Calculated properties

We ran DFT (PBEsol) on HfZrCN in P3m1 and found that its volume is 12.1 Å³/atom.
When B1 barium selenide (P = 4 GPa) is calculated with DFT (PBEsol), the volume is 32.5 Å³/atom. When BaSe (Fm-3m) at ambient pressure is measured, the volume is 35.94 Å³/atom (diffraction).
When Sc2CoSi2 in C2/m is calculated with DFT (r2SCAN), the volume is 16.1 Å³/atom.
When tetragonal Hf3Pd2 in I4/mmm is calculated with DFT (r2SCAN), the volume is 18.9 Å³/atom.